r²SCAN predicts that Ru<sub>3</sub>Ta<sub>2</sub>Ti (P4/mmm) has a DOS near E<sub>F</sub> (about ±0.2 eV) of 0.875 states/eV per atom. PBEsol gives BeZnSeTe (P3m1) a calculated band-gap energy of 1.31 eV. In the lab, unstrained Y2C (R-3m) shows a resistivity of 217 μΩ cm (polycrystal, 300 K). PBEsol predicts that yttrium hypocarbide (R-3m) (uniaxial [0001] strain of -1.5%) has a lowest ω<sub>opt</sub>(Γ) (< 0 if imaginary) of 135.1 cm^-1, a phonon contribution to the basal-plane electrical resistivity at 300 K of 43.08 μΩ-cm, a phonon-induced electrical resistivity in the c direction at 300 K of 105.5 μΩ-cm, a total EPC strength λ of 0.288 and a mean free path of electrons at 300 K of 3.736 nm. HSE06 gives Cs<sub>3</sub>PoBr (P3m1) a calculated direct band gap of 2.29 eV. r2SCAN+rVV10 predicts that Tc<sub>2</sub>Hg<sub>3</sub>O<sub>8</sub> (P-1) has a theoretical density of 6.71 g/cm3, a formation energy with respect to competing phases of 6 meV per atom and a cohesive energy of the solid of 4.09 eV per atom. r2SCAN+rVV10 gives platinum triiodide (C2/c) a net spin moment of 0.00 μ_B/atom. MEAM (force field) gives the Cu<sub>4</sub>Pt (10-11) surface (R-3m) (9.0 Å thick film) an E<sub>surf</sub> of 1.44 J m⁻². r2SCAN+U predicts that MnLi<sub>2</sub>Br<sub>4</sub> (Cmmm) has a smallest principal effective mass of holes of 0.65 m0 and a splitting between the top two valence bands at the VBM of 0.32 eV. Experiment gives Fe3Al (Fm-3m) a density of 6.72 g/cm³. r²SCAN gives triiron aluminide (P6<sub>3</sub>/mmc) a theoretical density of 6.59 g/cm3, a formation energy with respect to competing phases of 44 meV per atom, a cohesive energy of the solid of 4.53 eV per atom and a DOS(E<sub>F</sub>) of 0.46 per eV per atom. PBEsol predicts that MgLi (Cmme) (m/n superlattice, m = 2, n = 2) has a total EPC strength λ of 0.300 and a mean free path of electrons at 300 K of 16.58 nm. PBE predicts that Al<sub>3</sub>Ga<sub>2</sub>InP<sub>6</sub> (Cm) has a mean Ga–neighbor distance (4 nearest neighbors) of 2.383 Å and a mean In–neighbor distance (4 nearest neighbors) of 2.546 Å. r²SCAN gives CsGe2 (P63/mmc) a volume per atom of 31.4 Å³ per atom. HSE06 predicts that AlBN<sub>2</sub> (P3m1) has a calculated E<sub>g</sub> (direct) of 6.482 eV. r²SCAN gives AlNaGe<sub>3</sub>O<sub>8</sub> (Cm) a calculated direct band gap of 3.73 eV. r2SCAN+rVV10 predicts that SrKSb (Pnma) has a theoretical density of 3.51 g/cm3, a formation energy with respect to competing phases of -41 meV per atom and a cohesive energy of the solid of 2.87 eV per atom. r²SCAN predicts that PtCuO<sub>2</sub> (Pmna) has a bulk modulus B<sub>0</sub> of 183 GPa. DD-r2SCANH gives LiVO<sub>4</sub>H<sub>2</sub> (Fdd2) a calculated band-gap energy of 6.64 eV. PBEsol gives layered RhLiO<sub>2</sub> (remark: without LO-TO splitting) a highest Γ-point phonon frequency of 506 cm^-1. PBE predicts that CuAgGe<sub>2</sub> (P-3m1) has a formation energy from the elements of 0.14 eV per atom. r2SCAN+U gives Pd<sub>3</sub>NiAg<sub>4</sub>F<sub>12</sub> (R3) a calculated band-gap energy of 1.66 eV. r²SCAN predicts that SnZr<sub>3</sub>O<sub>8</sub> (I-42m) has a net spin moment of 0.00 μ_B/atom. PBEsol predicts that Zr2B2S (R-3m) has a resistivity of a square wire of width 8 nm at 300 K of 26.4 μΩ-cm. r²SCAN gives PdV<sub>4</sub>TiSb<sub>2</sub> (P-4m2) a largest local moment of 1.36 μB, a net magnetization of 0.00 T, an abs(P(E<sub>F</sub>)) of 0.0 % and an energy of the lowest non-ferromagnetic order relative to the ferromagnetic state of -52 meV per magnetic atom. VASP (PBEsol with hybrid band edges) predicts that Zn-doped AlSb (10^20.62 cm⁻³) grown at 700 °C with an anion share of 0.9 has a common logarithm of the number of holes per cubic centimeter of 19.90, an acceptor level measured from the valence-band edge of 0.0335 eV and a solute supersaturation Δμ of 0.146 eV.